MgHg₃Se₄ in P-43m | r²SCAN+rVV10 (remark: may be too low, without LO-TO splitting) | phonon cutoff frequency: 292 1/cm
Sr2Au6InAl in C2/m | r²SCAN | calculated band gap in the presence of spin-orbit coupling: 0.00 eV
K₃YU₂Te₆ in C2/m | r²SCAN+rVV10 | electron effective mass along a: 0.35 m_0 | effective mass of electrons along the crystallographic b axis: 0.35 m_0 | effective mass of electrons along the ab-plane normal: 0.70 m_0
V₃S₄ in C2/m | PBEsol | ΔEf: -1.10 eV atom⁻¹
AlInS₂ in R-3m | SCAN+rVV10 | DOS near EF (about ±0.2 eV): 0.065 states/eV per atom
SrCaAu₂ in Amm2 | r²SCAN | V/N: 27.4 A^3/atom
MnSiN₂ in Pna2₁ | HSE06 | calculated band gap: 3.87 eV [observed: band gap 3.5 eV (powder, diffuse reflectance)]
CePdGa₆ in P4/mmm | r²SCAN | 4s orbital population per Ga atom (occupied states): 1.0 | Ga 4s-band center vs. EF (occupied states): -6.90 eV | 4p orbital population per Ga atom (occupied states): 2.1 | Ga 4p-band center vs. EF (occupied states): -3.64 eV
Fd-3m ZrW2(110) on R-3c LaAlO3(10-14) | r²SCAN+rVV10 (remark: this method failed a lab check: work of separation) | ideal work of separation (W_sep): 2.60 J/m²
NaTlF₄ in P3₁21 | r²SCAN (remark: signs depend on the cell's orientation) | e11 component of the piezoelectric stress tensor: -0.03 C m⁻² | e14 component of the piezoelectric stress tensor: 0.00 C m⁻²
Ca₂LaTaO₆ in R-3 | HSE06 | calculated band gap: 5.38 eV
PbFe₃(P₂O₇)₂ in P2₁/c | r²SCAN+U | average Bader charge of Pb: 1.58 e | average Bader charge of Fe: 1.55 e | average Bader charge of P: 3.87 e | average Bader charge of O: -1.55 e
Ag4ZnAl3 in I4/mmm | r²SCAN | 4d orbital population per Ag atom (occupied states): 9.8 | Ag 4d-band center vs. EF (occupied states): -5.91 eV | 3d orbital population per Zn atom (occupied states): 10 | Zn 3d-band center vs. EF (occupied states): -8.08 eV | 3p orbital population per Al atom (occupied states): 2.7 | Al 3p-band center vs. EF (occupied states): -4.00 eV
UO₂Cl₂·H₂O in P2₁/m | r²SCAN+rVV10 shifted to the HSE06 gap | n(589 nm) at 28° from c: 1.76 | refractive index for 589 nm light polarised at an angle of 19° to the a-axis: 1.79 | RI at 589 nm (along b): 1.85 [observed: UO2Cl2(H2O) (phase not stated): refractive index 1.672 (at 589 nm, least principal value)]
WC(10-10)/Zn₂SnO₄(010) [spinel (110)] stack | r²SCAN+rVV10 with HSE06 band edges (remark: this method failed a lab check: a barrier's change between two metals on one substrate) | φBn: 0.05 eV | φBp: 2.77 eV
PbMoP₂O₈ in C2/c | r²SCAN+U | average Bader charge of Pb: 1.55 e | average Bader charge of Mo: 2.47 e | average Bader charge of P: 3.89 e | average Bader charge of O: -1.47 e